Calculations on zinc selenide (at 0.5 gigapascals) with GW (G0W0 from PBE) yield a computed smallest direct gap of 2.155 eV. Experiment gives ZnSe (zincblende, F-43m) at ambient pressure a band gap of 2.7 eV (298 K).
Calculations on gallium phosphide ((001) in-plane biaxial strain of -0.8%) with HSE06@PBE yield a computed band gap of 2.16 eV. Experimentally, unstrained GaP (F-43m) has a band gap of 2.26 eV (300 K).
Calculations on AcGaAlH (space group P3m1) with r²SCAN yield a density of 6.65 g/cm³ and a cohesive energy of 3.61 eV/atom.
With r²SCAN+rVV10, we obtain for Td-molybdenum ditelluride a width of the hyperbolic range of photon energy of 0.00 eV, a chroma C* of 3, a lightness L* of 71, a redness a* of -1, a yellowness b* of -3 and a share of sunlight that a flat surface absorbs of 59 %.